Compound; Symmetry; System; Functional; Result; observed
hexagonal V5Ge3B; P6_3/mcm; -; DFT (r2SCAN); "vanadium 3d occupation number per atom 4.0; E_F-referenced center of mass of the occupied V 3d partial DOS -2.22 eV; germanium 4s occupation number per atom 1.3; E_F-referenced center of mass of the occupied Ge 4s partial DOS -9.74 eV; germanium 4p occupation number per atom 3.0; E_F-referenced center of mass of the occupied Ge 4p partial DOS -3.96 eV"; -
triclinic Cu3AgAl3; P1; P1 configuration, 50% heteroatomic pairs; PET-OMAD-S (machine-learned potential); volume 14 Å^3/atom; -
Y4Te2SeS4; C2/m; -; r2SCAN + SOC; n_i at 900 K 1.9e+16 cm^-3; -
monoclinic CuF2; C2/m; -; DFT (r2SCAN); volume 11 Å^3/atom; CuF2 (P21/c): volume 11.57 Å³/atom (diffraction)